Calculated properties

Compound  Symmetry  Functional  Remark  Result  expt.
GeMo2N4  Amm2, #38  r2SCAN meta-GGA  -  largest atomic magnetic moment 0.92 Bohr magnetons; μ_0M 0.00 T; magnitude of the spin polarization at the Fermi level 0.00 %; lowest energy among non-FM spin configurations, referenced to FM -119 meV per magnetic atom  -
FeAl  Imma, #74  revTPSS  -  largest atomic magnetic moment 1.94 Bohr magnetons; μ_0M 0.00 T; magnitude of the spin polarization at the Fermi level 0.00 %; lowest energy among non-FM spin configurations, referenced to FM -39 meV per magnetic atom  FeAl (Pm-3m): ordered moment 0 μB (for Fe)
Rb3FeS3  Cmce, #64  r2SCAN meta-GGA  -  largest atomic magnetic moment 3.51 Bohr magnetons; μ_0M 0.00 T; lowest energy among non-FM spin configurations, referenced to FM -164 meV per magnetic atom  -
Fe2Pt3Al  P2/m, #10  r2SCAN meta-GGA  -  largest atomic magnetic moment 3.23 Bohr magnetons; μ_0M 0.00 T; magnitude of the spin polarization at the Fermi level 0.00 %; lowest energy among non-FM spin configurations, referenced to FM -9 meV per magnetic atom  -
SrV2O5  Pmmn, #59  r2SCAN meta-GGA  -  largest atomic magnetic moment 0.70 Bohr magnetons; μ_0M 0.00 T; lowest energy among non-FM spin configurations, referenced to FM -20 meV per magnetic atom  -
Ti6Al2N  I4/mmm, #139  r2SCAN meta-GGA  the magnetic order is undecided  largest atomic magnetic moment 0.10 Bohr magnetons; μ_0M 0.06 T; magnitude of the spin polarization at the Fermi level 48 %; lowest energy among non-FM spin configurations, referenced to FM 0.0 meV per magnetic atom  -
Mg3FePt12  P4/mmm  r2SCAN meta-GGA  the magnetic order is undecided  largest atomic magnetic moment 3.55 Bohr magnetons; μ_0M 0.00 T; magnitude of the spin polarization at the Fermi level 0.00 %; lowest energy among non-FM spin configurations, referenced to FM -2 meV per magnetic atom  -
Ba7CuBi2  Cmc21, #36  r2SCAN+rVV10  the magnetic order is undecided  largest atomic magnetic moment 0.17 Bohr magnetons; μ_0M 0.02 T; magnitude of the spin polarization at the Fermi level 27 %  -
FeNi7  P4/mmm, #123  r2SCAN meta-GGA  -  largest atomic magnetic moment 3.12 Bohr magnetons; μ_0M 1.09 T; magnitude of the spin polarization at the Fermi level 72 %; lowest energy among non-FM spin configurations, referenced to FM 34 meV per magnetic atom  -
ZnMnTi2O6  R3, #146  r2SCAN meta-GGA  -  largest atomic magnetic moment 4.05 Bohr magnetons; μ_0M 0.00 T; lowest energy among non-FM spin configurations, referenced to FM -5 meV per magnetic atom  -
LaNbV2Se5  Cmcm, #63  r2SCAN+rVV10  -  largest atomic magnetic moment 2.42 Bohr magnetons; μ_0M 0.00 T; lowest energy among non-FM spin configurations, referenced to FM -77 meV per magnetic atom  -
NiFeHfO5  Pc  r2SCAN+U  -  largest atomic magnetic moment 3.87 Bohr magnetons; μ_0M 0.14 T; lowest energy among non-FM spin configurations, referenced to FM -70 meV per magnetic atom  -
Ag4Ir3W(SO4)8  P-1  r2SCANh  the magnetic order is undecided  largest atomic magnetic moment 1.46 Bohr magnetons; μ_0M 0.06 T  -
Mn3InF9  Cm, #8  r2SCAN+U  -  largest atomic magnetic moment 4.09 Bohr magnetons; μ_0M 0.00 T; lowest energy among non-FM spin configurations, referenced to FM -17.5 meV per magnetic atom  -
CmPS3  P21/c, #14  r2SCAN+rVV10  -  largest atomic magnetic moment 6.72 Bohr magnetons; μ_0M 0.00 T; lowest energy among non-FM spin configurations, referenced to FM -2 meV per magnetic atom  -
Ba3CdCo2O6  Pnma, #62  r2SCAN+U  -  largest atomic magnetic moment 2.44 Bohr magnetons; μ_0M 0.00 T; lowest energy among non-FM spin configurations, referenced to FM -54 meV per magnetic atom  -
Nb3GaC  Pm-3m, #221  r2SCAN meta-GGA  -  largest atomic magnetic moment 0.19 Bohr magnetons; μ_0M 0.20 T; magnitude of the spin polarization at the Fermi level 11 %; lowest energy among non-FM spin configurations, referenced to FM 12 meV per magnetic atom  -
MgMnB24C4  Imm2, #44  r2SCAN meta-GGA  -  largest atomic magnetic moment 4.18 Bohr magnetons; μ_0M 0.00 T; lowest energy among non-FM spin configurations, referenced to FM -17 meV per magnetic atom  -
Rb3GdSc2O6  I-42d, #122  HSE06 hybrid DFT  the magnetic order is undecided  largest atomic magnetic moment 6.81 Bohr magnetons; μ_0M 0.33 T; lowest energy among non-FM spin configurations, referenced to FM 0.0 meV per magnetic atom  -
Mn2GeSe5  P-1  HSE06+D3  the magnetic order is undecided  largest atomic magnetic moment 4.02 Bohr magnetons; μ_0M 0.00 T  -
Co8Ir  I4/mmm, #139  r2SCAN meta-GGA  -  largest atomic magnetic moment 2.01 Bohr magnetons; μ_0M 1.83 T; magnitude of the spin polarization at the Fermi level 58 %; lowest energy among non-FM spin configurations, referenced to FM 215 meV per magnetic atom  -
CoSbF6  R3  r2SCAN+U+rVV10  -  largest atomic magnetic moment 2.57 Bohr magnetons; μ_0M 0.00 T; lowest energy among non-FM spin configurations, referenced to FM -10 meV per magnetic atom  -
FeInTeO6  P321  r2SCAN+rVV10  -  largest atomic magnetic moment 3.92 Bohr magnetons; μ_0M 0.00 T; lowest energy among non-FM spin configurations, referenced to FM -19 meV per magnetic atom  -
MgZrFe4  F-43m, #216  DFT (PBEsol)  -  largest atomic magnetic moment 1.56 Bohr magnetons; μ_0M 0.81 T; magnitude of the spin polarization at the Fermi level 27 %; lowest energy among non-FM spin configurations, referenced to FM 67 meV per magnetic atom  -